{"compound": "half-Heusler ZrRuTe", "system": "temperature: 300", "method": "r2SCAN+rVV10", "lattice thermal conductivity along [001] at 300 K obtained by solving the BTE with r2SCAN force constants [W/(m·K)]": 19.35}
{"compound": "HgCd3GeTe6", "space_group": "Cc", "system": "temperature: 300", "method": "DFT (r2SCAN)", "lattice thermal conductivity along [001] at 300 K obtained by solving the BTE with r2SCAN force constants [W/(m·K)]": 0.43}
{"compound": "Mg8CuAg7Sb8", "space_group": "C2", "system": "temperature: 300", "method": "r2SCAN+rVV10", "lattice thermal conductivity along [001] at 300 K obtained by solving the BTE with r2SCAN force constants [W/(m·K)]": 0.58}
{"compound": "PtS2 (platinum disulfide)", "space_group": "P-3m1", "system": "temperature: 300", "method": "r2SCAN+rVV10", "lattice thermal conductivity along [001] at 300 K obtained by solving the BTE with r2SCAN force constants [W/(m·K)]": 4.51, "observed": "PtS2 (P-3m1): thermal conductivity 85.6 W/(m K) (film, 4 nm, in the basal plane, 295 K, optothermal Raman)"}